Simulation summary

Within r²SCAN, tetragonal Be$_4$B in #129 is found to have an atomic volume of 7.8 Å³/atom. Experiment gives Be4B (P4/nmm) a volume of 8.00 Å³/atom (diffraction). Li3CrO4 in P212121 was studied in r2SCAN+U shifted to the HSE06 gap, where its long-wavelength index of refraction equals 1.91, its high-frequency dielectric constant equals 3.65, its index of refraction at 589 nm equals 2.08, its long-wavelength refractive-index anisotropy equals 0.029, its Δn(589 nm) equals 0.091 and its threshold energy for direct absorption of 1 per micrometer equals 2.44 eV. tetragonal B$_2$AsP in #122 was studied in HSE, where its net magnetization equals 0.00 μB/atom. Within MACE-MPA-0 (machine-learned potential), Ni5Co2Ag4 in Cm is found to have an atomic volume of 13.6 Å³/atom. tetragonal MgLu$_2$SiO$_6$ in #87 was studied in HSE, where its theoretical energy band gap equals 5.66 eV. Within r²SCAN, monoclinic Pt$_3$P$_2$ in #15 is found to have a mean imaginary part of the interband dielectric function from 800 to 2500 nm of 44. P63mc BeO(10-10) on Cmcm BaZnOS(110) was studied in r2SCAN+rVV10, where its work of separation W$_{sep}$ equals 1.27 J m⁻², its shortest interfacial contact distance equals 1.59 Å and its interface dipole potential equals -0.13 eV. orthorhombic SrAgAu in #62 was studied in r²SCAN, where its N(E$_F$) with SOC equals 0.31 per eV per atom. monoclinic Cu$_2$CdSnSeTe$_3$ in #8 (-1.5% uniaxial strain along [010]) was studied in MACE-MPA-0 (machine-learned potential), where its lowest zone-center optical phonon frequency (negative if imaginary) equals 43.69 cm-1. Pt(111) on top of ScNi$_2$(111) was studied in r2SCAN+rVV10, where its work of separation W$_{sep}$ equals 5.41 J m⁻², its shortest interfacial contact distance equals 2.58 Å and its Φ(film) − Φ(substrate) equals 2.06 eV. Within r2SCAN+rVV10 with HSE06 band edges, an Ir(111)/wolframite-type MgWO$_4$(010) stack is found to have an electron Schottky barrier of 1.21 eV. La2Si3O9 in C2/m was studied in r²SCAN, where its high-frequency dielectric constant equals 3.68, its RI equals 1.92, its birefringence equals 0.069, its below-gap reflectance equals 0.099, its high-frequency polarizability α$_∞$ equals 17.7 Å³ per formula unit and its max. polar LO freq. equals 1094 cm-1.